r2SCAN meta-GGA gives CsCl-type neptunium arsenide a magnetic moment on the neptunium atom of 3.76 Bohr magnetons and a magnetic moment on the arsenic atom of -0.25 Bohr magnetons. Experimentally, NpAs (Fm-3m) has an ordered moment of 2.5 μB (for Np).
r2SCAN meta-GGA predicts that Sr₂Co₂CP₂ (C2/m) has a net magnetization of 0.0 Bohr magnetons per atom.
mTASK gives ordered In₀.₂Ga₀.₈N (R3m) a theoretical bandgap of 1.4 eV. Experimentally, In0.2Ga0.8N (alloy, P63mc) has a band gap of 2.58 eV (film, 51 nm, band-edge photoluminescence peak).
r²SCAN+U+rVV10 gives FeWCl₅ (C2/c) an in-plane hole effective mass of 3.8 m0, a density of states effective mass of holes of 3.7 m0, a N_v at room temperature of 1.8e+20 per cm³, an E(VB) − E(VB−1) in the spin channel of the valence-band maximum of 0.00 eV and a depth of the opposite-spin valence-band top below the VBM of 0.09 eV.
r2SCAN meta-GGA gives YSc₂Pt₉ (P4/mmm) a formation enthalpy of -1.1 eV per atom.
SCAN gives 2H-silicon carbide (+1.6% [11̄00] uniaxial strain) a theoretical bandgap of 2.6 eV. Measurements on unstrained SiC (2H, P63mc) find a band gap of 3.2 eV.
HSE06 hybrid DFT predicts that a H–vacancy defect pair (Hᵢ–V_{W}) in 2H-tungsten disulfide (P6₃/mmc) (remark: shallow levels aren't counted) has a maximum stable charge of 0 e and a minimum stable charge of -2 e.
r²SCAN+U gives BaMnSnF₆ (P3) a conduction-band effective mass of 0.89 m0.
HSE06 hybrid DFT predicts that CsKNbCl6 (P-31c) has a theoretical minimum direct band gap of 1.66 eV.
r2SCAN meta-GGA gives YIr2In7 (I4/mmm) a spectral width of the indefinite-permittivity range of 0.00 eV and a mean imaginary part of the interband dielectric function from 800 to 2500 nm of 28.
r²SCAN+rVV10 and r²SCAN gives Tl₃TaS₄ (I4̄3m) a hole Fröhlich parameter α_h of 3.00, a binding energy of the hole polaron of 55 meV, a polaron mass for holes of 2.2 m0 and an averaged LO-phonon energy E_LO of 18 meV.
r2SCAN meta-GGA predicts that Y₂RhAu₃Ga₄ (P4̄m2) has a formation enthalpy of -0.7 eV per atom.
PET-OMat-S (machine-learned potential) predicts that BaAuSn (Pnma) has an arithmetic mean of the Voigt and Reuss shear moduli of 14.57 GPa, a VRH Young's modulus of 38.97 GPa, a Voigt-Reuss-Hill Poisson ratio ν_VRH of 0.337, an aggregate compressional wave velocity V_P of 2.646 km/s, a transverse elastic wave velocity in the polycrystal of 1.311 km/s and a Debye temperature from elastic constants of 141.7 K.
r2SCAN meta-GGA gives the (100) surface of Ba4GdCu3O9 (Pm-3n) a surface energy γ of 1.1 J m⁻².
r2SCAN meta-GGA gives the neutral Lu vacancy (V_{Lu}) in orthorhombic LuAP (under lutetium-rich conditions) an E_form of 13.8 eV.
r2SCAN meta-GGA gives KCrTeO₆ (P312) a Curie–Weiss θ of -14 K.
r2SCAN meta-GGA predicts that Hf₂InP (R3m) has a theoretical bandgap of 0.0 eV.
r2SCAN meta-GGA predicts that lithium superoxide (Immm) has a superconducting gap parameter Δ of 0.58 meV, a relative spread of the superconducting gap of 210 %, a λ_L of 73 nm, a SC coherence length (ξ) of 79 nm, a phonon-enhanced Sommerfeld coefficient of 3.8 mJ/(K² mol of formula units) and a DOS at E_F summed over both spin channels of 0.33 per eV per atom.
HSE06 hybrid DFT predicts that Y₄S₂TeSeH₄ (C2/m) (same cell size and shape as La₄S₂TeSeH₄) has a theoretical bandgap of 2.5 eV.
r²SCAN+rVV10 with HSE06 band edges predicts that cubic zinc sulfide (100) covered by hexagonal beryllium(0001), coincidence cell 2 (remark: this method failed a lab check: a barrier's change between two metals on one substrate) has an n-type Schottky barrier of 1.61 eV and a p-type Schottky barrier of 1.79 eV.
r²SCAN+rVV10 gives Cs₂PdBr₄Cl₂ (I4/mmm) an energy above the convex hull of 3 meV per atom, an E_coh of 2.92 eV per atom and a ρ of 4.47 g/cc.
r²SCAN+rVV10 gives CsNiScS₃ (P2₁/m) a Ni 3d partial density of states at the Fermi level per eV per Ni atom of 0.70, a Sc 3d partial density of states at the Fermi level per eV per Sc atom of 0.049 and a S 3p partial density of states at the Fermi level per eV per S atom of 0.23.
r²SCAN+rVV10 gives MnPtTe₄ (C2/m) a plasma frequency ω_p of 3.06 eV, a √⟨v_F²⟩ of 5.50 ×10⁵ m/s, a bulk resistivity × electron mean free path of 31.4 ×10⁻¹⁶ Ω m², a lowest plasma frequency ω_p of 2.90 eV, a largest principal plasma frequency of 3.24 eV and a ρ_0λ along the best axis of 27.1 ×10⁻¹⁶ Ω m².
r2SCAN meta-GGA gives KN3 (R-3m) (+6.75% shear strain between [1-100] and [11-20]) a lowest zone-centre optic mode frequency (negative when imaginary) of 121.2 cm^-1, a mean electronic dielectric constant ε_∞ of 2.143 and a polarization-averaged long-wavelength refractive index of 1.464. Experimentally, unstrained KN3 (I4/mcm) has an electronic permittivity of 2.3.